Computed values

## Co2Si in P63/mmc
r²SCAN results
E<sub>form</sub>: -0.23 eV atom⁻¹
observed: Co2Si (Co2Si type, orthorhombic, Pnma): formation enthalpy = -27.6 kcal/mol

## SnGe<sub>3</sub>S<sub>2</sub>Se<sub>2</sub> in R3m, no. 160
LDA results
E<sub>form</sub>: -0.31 eV atom⁻¹

## IrIn<sub>3</sub> in Pnma, no. 62
r²SCAN results
E<sub>form</sub>: -0.27 eV atom⁻¹

## Mn<sub>6</sub>O<sub>5</sub>F<sub>7</sub> in C2, no. 5
r2SCAN+U results
E<sub>form</sub>: -2.45 eV atom⁻¹

## UO2 in Fm-3m
optB86b-vdW results
E<sub>form</sub>: -3.45 eV atom⁻¹
observed: formation enthalpy = -1085 kJ/mol (298 K)

## Pd<sub>5</sub>Ni<sub>4</sub> in C2/m, no. 12
PET-OMat-S (machine-learned potential) results
E<sub>form</sub>: 0.03 eV atom⁻¹

## Ba2SrHf3O9 in Cmmm
PBEsol results
E<sub>form</sub>: -3.50 eV atom⁻¹

## C34H28O16 in P-1
r2SCAN+rVV10 results
E<sub>form</sub>: -0.39 eV atom⁻¹

## Au<sub>10</sub>CoNi in I4/mmm, no. 139
PET-OMat-S (machine-learned potential) results
remark: not the ground state
E<sub>form</sub>: 0.06 eV atom⁻¹

## Be<sub>2</sub>PdBr<sub>4</sub>Cl<sub>2</sub> in C2/m, no. 12
optB86b-vdW results
E<sub>form</sub>: -0.97 eV atom⁻¹

## B3O3N in Cm
r²SCAN results
E<sub>form</sub>: -2.15 eV atom⁻¹

## AlSb in Pbam
r2SCAN+rVV10 results
E<sub>form</sub>: -0.19 eV atom⁻¹
observed: AlSb (F-43m): formation enthalpy = -50.2 kJ/mol

## TiNb<sub>2</sub>Mo<sub>5</sub> in I4/mmm, no. 139
LDA results
remark: doubtful: it includes the strain energy of another functional's geometry
E<sub>form</sub>: -0.11 eV atom⁻¹

## Ag<sub>4</sub>CuBr<sub>5</sub> in R3m, no. 160
PBEsol results
E<sub>form</sub>: -0.36 eV atom⁻¹

## Zr<sub>5</sub>Co<sub>2</sub>Au<sub>2</sub> in Cmce, no. 64
r²SCAN results
E<sub>form</sub>: -0.33 eV atom⁻¹

## BaAl<sub>4</sub>Ge<sub>2</sub>Si in P4/mmm, no. 123
r²SCAN results
E<sub>form</sub>: -0.21 eV atom⁻¹

## HfSe in Pnma, no. 62
r²SCAN results
E<sub>form</sub>: -1.23 eV atom⁻¹

## Co<sub>8</sub>Au in I4/mmm, no. 139
PBEsol results
E<sub>form</sub>: 0.08 eV atom⁻¹

## niobium(V) oxide in I4/m, no. 87
r²SCAN results
E<sub>form</sub>: -2.79 eV atom⁻¹
observed: Nb2O5 (phase not stated): formation enthalpy = -463.2 kcal/mol (298 K)

## Cs2CoNpO6 in I4/mmm
r2SCAN+U results
E<sub>form</sub>: -2.12 eV atom⁻¹

## K<sub>2</sub>SrO<sub>2</sub> in P-3m1, no. 164
SevenNet-l3i5 (machine-learned potential) results
remark: doubtful: it relaxed to a cell whose proportions differ from the given one's by over 8%
E<sub>form</sub>: -1.69 eV atom⁻¹

## Y2ScIn3Se6 in C2/m
LDA results
remark: doubtful: it includes the strain energy of another functional's geometry
E<sub>form</sub>: -1.23 eV atom⁻¹

## Mg<sub>4</sub>Te<sub>3</sub>Se in Pmm2, no. 25
LAK results
E<sub>form</sub>: -1.07 eV atom⁻¹

## Hf3NbPd2 in P4mm
PBEsol results
E<sub>form</sub>: -0.39 eV atom⁻¹